DFT results

At the AM05 level, yttrium hexaboride (YB6) (space group Pm-3m) (at 7.5 GPa) shows a D(E) averaged from about 0.2 eV below to about 0.2 eV above E_F of 0.117 states/eV per atom.
According to GGA-PBE, N7 Sc4 Y3 (space group C2/m) (C2/m chemical order, 48% hetero-pairs) (remark: doubtful: the gap is so narrow that the bands may be crossed or inverted) has a theoretical lowest direct band-gap energy E_dir of 0.706 eV.
According to LDA, rorisite (CaFCl) (space group P4/nmm) (remark: doubtful) has a harmonic average of the effective mass of holes over crystal directions of 1.428 m_0.
According to r²SCAN, Th3Sc (space group Pm-3m) has a density of 10.04 g/cm³, a cohesive energy per atom of 5.40 eV/atom and a Fermi-level density of states of 1.369 per eV per atom.
At the r²SCAN level, PdAsS (space group Pnma) shows a magnetic moment of 0.0 μB/atom.
According to r2SCAN+rVV10, platinum dibismuthide (PtBi2) (space group P31m) has a V/N of 26 Å³ per atom. When PtBi2 (Pa-3) is measured, the volume is 25.09 Å³/atom (diffraction).
At the HSE level, bismuth(III) oxyiodide (BiOI) (space group P4/nmm) shows a theoretical smallest direct band-gap energy E_g,dir of 2.73 eV, a density of 7.32 g/cm³ and an energy relative to the most stable decomposition products of -17 meV/atom. In the lab, it shows a smallest direct gap of 1.94 eV (298 K, optical absorption) and a density of 7.92 g/cm³ (tetragonal, 298 K).
According to GGA-PBE, thallous tungstate (Tl2WO4) (space group Fdd2) has a magnetic moment of 0.0 μB/atom.
According to r2SCAN+rVV10, Ba1 H1 I1 Na1 (space group P4/nmm) has a density of 3.56 g/cm³, an energy relative to the most stable decomposition products of 124 meV/atom, a cohesive energy per atom of 2.77 eV/atom and a Fermi-level density of states of 0.15 per eV per atom.
According to r²SCAN, As2 Ba1 Cs1 Pt2 (space group P-6m2) has a density of 7.95 g/cm³, a cohesive energy per atom of 4.10 eV/atom and a Fermi-level density of states of 0.87 per eV per atom.
According to r²SCAN, B3 Pt4 Tc5 (space group P3m1) has a V/N of 13 Å³ per atom.
At the r2SCAN+rVV10 level, K3VS4 (space group Pnma) shows a density of 2.29 g/cm³, an energy relative to the most stable decomposition products of -75 meV/atom and a cohesive energy per atom of 3.89 eV/atom.
According to r²SCAN, Al4 Ca3 Si4 (space group Immm) has a hyperbolic bandwidth of 0.00 eV, a chroma C* of 6, a L* value of 83, an a* of -3, a yellowness (b*) of 6 and a lowest of the three principal plasma energies of 3.35 eV.
At the the Wannier-Mott model (on r2SCAN's masses and permittivity) level, zinc aluminate spinel shows a Wannier exciton Bohr radius a_X of 6.5 angstrom and an excitonic binding energy E_B from the Mott–Wannier model of 0.346 eV.
At the r2SCAN+U level, F6 Fe1 Mg1 (space group C2) (element: Li) shows an average Li binding energy at interstitial sites of 6.67 eV/atom, an average Li intercalation voltage of 6.67 V, a relative volume change on filling with lithium of 3.0 %, a number of Li atoms inserted per formula unit of 1 and an energy above competing phases after full Li insertion of 13 meV/atom.
According to r²SCAN, Bi1 Na1 O2 (space group P2_1/c) has a magnetic moment of 0.0 μB/atom.
According to r2SCAN+rVV10, Cs1 H3 Mg1 (space group R-3m) has a magnetic moment of 0.0 μB/atom.
According to r2SCAN+rVV10, Br1 Cl2 Fe1 (space group Pnnm) has a maximum local magnetic moment of 3.85 μ_B, a magnetization of 0.00 T and a FM stabilisation energy against the most favourable competing order of -119 meV per magnetic atom.
At the r²SCAN level, AgMnTeI (space group Cc) shows a maximum local magnetic moment of 4.35 μ_B, a magnetization of 0.00 T and a FM stabilisation energy against the most favourable competing order of -52 meV per magnetic atom.
At the r2SCAN+rVV10 level, Cs2 Gd1 In1 Se4 (space group I-42m) shows a maximum local magnetic moment of 7.00 μ_B, a magnetization of 0.30 T and a FM stabilisation energy against the most favourable competing order of 0.0 meV per magnetic atom.
According to r²SCAN, FeSi-type PtAl has a D(E) averaged from about 0.2 eV below to about 0.2 eV above E_F of 0.157 states/eV per atom.
According to LDA, zinc-blende InP (space group F-43m) (at 2 GPa) has a conduction-band effective mass of 0.06 m_0. Measurements on InP (F-43m) at ambient pressure find an electron mass of 0.077 m_e (conductivity).
According to GGA-PBEsol, rock-salt sodium bromide (space group Fm-3m) has a conduction-band effective mass of 0.31 m_0.
At the r2SCAN+rVV10 level, Cl5 Cs1 Pb2 (space group Cmmm) shows an enthalpy of formation of -1.6 eV/atom.